Computed values

According to r2SCAN meta-GGA, Bi(P) in BeGePAs (I212121, orthorhombic) (substituted fraction x = 1/16) has a substitution energy of 1.65 eV.
According to r2SCAN meta-GGA, AgSrF4 (I4/mcm, tetragonal) has a bulk modulus K of 67 GPa.
According to HSE06 hybrid DFT, Na3Li3MnBr8 (R-3m) has a theoretical VBM–CBM gap of 4.98 eV.
According to SevenNet-0 (machine-learned potential), AgInGa4Te3SSe4 (Cm) has an atomic volume of 28.4 Å^3/atom.
According to r2SCAN meta-GGA, AuRh3La4 (Pmm2, orthorhombic) has a resistivity–mean free path product along the worst axis of 22.5 ×10⁻¹⁶ Ω m².
According to r2SCAN meta-GGA, Fe7Mn (I4/mmm, tetragonal) has a square root of the per-axis mean-square displacement (MSD) of Mn at 0 K of 0.043 Å and a square root of the per-axis mean-square displacement (MSD) of Fe at 0 K of 0.041 Å.
According to r²SCAN+rVV10 with HSE06 band edges, a film of rhombohedral RbLuO2(10-14) on orthorhombic Y3TaO7(110) has a valence-band offset (film minus the substrate) of 0.514 eV and a conduction-band offset (film minus the substrate) of 0.619 eV.
According to HSE06 hybrid DFT, the PdCo6Fe(11-20) surface (P3m1, trigonal) (film thickness 5.0 Å) (remark: doubtful: the run may have ended in a false, metastable or unconverged electronic or spin state) has a work function of 4.37 eV.
According to r2SCAN meta-GGA, ZnPt2ScLa (I-4m2, tetragonal) has a density of states at the Fermi energy of 0.75 per eV per atom.
According to r2SCAN meta-GGA, Ga12Zn6Mg (R-3, rhombohedral) has a 450 nm reflectance of 81 %, a 550 nm reflectance of 83 %, a 633 nm reflectance of 84 % and a 650 nm reflectance of 84 %.
At the r²SCAN+rVV10 level, P-3m1 MgO2H2(0001) on F-43m GaN(111)A shows a work of interfacial separation of 0.778 J/m2, a shortest interfacial contact distance of 1.89 Å and a potential step due to the interface dipole of -2.65 eV.
At the r²SCAN+rVV10 level, a random substitutional alloy of CdxPb1−xS (x = 0.875) (P63mc, hexagonal) (remark: The cell didn't keep the structure that is given, since its atoms moved up to 1.0 Å from their sites, so its values are those of a distorted form) shows an avg. interatomic distance for bonded Cd–S pairs of 2.54 Å and an avg. interatomic distance for bonded Pb–S pairs of 2.82 Å.
At the r²SCAN+rVV10 level, MoZrAlS5 (R3m, rhombohedral) shows a formation energy with respect to competing phases of 17 meV/atom, a cohesive energy (E_coh) of 5.23 eV/atom and a Fermi-level density of states of 0.15 per eV per atom.
According to r2SCAN meta-GGA, Ni6YGe4 (R-3m, rhombohedral) has a density of 8.33 g cm⁻³, a formation energy with respect to competing phases of 141 meV/atom, a cohesive energy (E_coh) of 4.65 eV/atom and a Fermi-level density of states of 0.73 per eV per atom.
According to r2SCAN meta-GGA, cubic Laves phase Ni2Sc has an atomic volume of 13.4 Å^3/atom. In experiments on Ni2Sc (Fd-3m), the volume is 13.72 Å³/atom (diffraction).
According to DFT-LDA, CuBa2TeO6 (C2/m, monoclinic) has a highest Γ-point phonon frequency including LO-TO splitting of 681 cm⁻¹.